Calculations on Ba3MnN4 in Pbca with HSE06 yield a calculated Eg^dir of 1.06 eV. With HSE06, we obtain for Cs2NaErF6 in Fm-3m (remark: 4f levels left out) a calculated Eg^dir of 9.31 eV. With HSE06, we obtain for BaSbAsO6 in P312, No. 149 a calculated Eg^dir of 5.12 eV, a calculated Eg^SOC of 4.97 eV and a calculated SOC-corrected minimum direct gap of 5.10 eV. With HSE06, we obtain for Li2In2GeSe6 in Cc, No. 9 a calculated Eg^dir of 2.20 eV. In experiments on Li2In2GeSe6 (Cc), the optical gap is 2.3 eV (at an unstated temperature). Calculations on NaPbYCl6 in P-31c, No. 163 with r2SCAN+rVV10 yield a calculated Eg^dir of 4.57 eV and a calculated Eg^SOC of 3.56 eV. Calculations on KMo2O2Cl7 in C2/c, No. 15 with r2SCAN+U+rVV10 yield a calculated Eg^dir of 2.55 eV. With HSE06, we obtain for Sr2Ca2Bi2O in I4/mmm, No. 139 a calculated Eg^dir of 1.49 eV. Calculations on SrCeBr6 in C2/c, No. 15 with HSE06 yield a calculated Eg^dir of 2.59 eV and a calculated Eg^SOC of 2.48 eV. With r2SCAN+rVV10, we obtain for RbVS3 in Cmc2_1, No. 36 a calculated Eg^dir of 0.79 eV. Calculations on SrMn2F6 in C2/m, No. 12 with HSE06 yield a calculated Eg^dir of 4.97 eV. With HSE06, we obtain for FrNa2AsS4 in I-42m, No. 121 a calculated Eg^dir of 3.31 eV, a calculated Eg^SOC of 3.19 eV and a calculated SOC-corrected minimum direct gap of 3.29 eV. With HSE06, we obtain for C14H14CoN8O2 in P21/c a calculated Eg^dir of 2.65 eV. With HSE06, we obtain for KAgSrCl4 in P2_1/m, No. 11 a calculated Eg^dir of 4.77 eV and a calculated Eg^SOC of 4.66 eV. With HSE06, we obtain for Sr4NiTaO8 in Cmmm, No. 65 a calculated Eg^dir of 2.16 eV and a calculated Eg^SOC of 1.78 eV. With HSE06, we obtain for SrCaPb in Pnma, No. 62 a calculated Eg^dir of 0.64 eV and a calculated Eg^SOC of 0.43 eV. Calculations on Ruddlesden–Popper Sr3Ti2O7 in I4/mmm (on the r2SCAN structure) with DD-r2SCANH with spin-orbit coupling yield a calculated Eg^dir of 4.35 eV.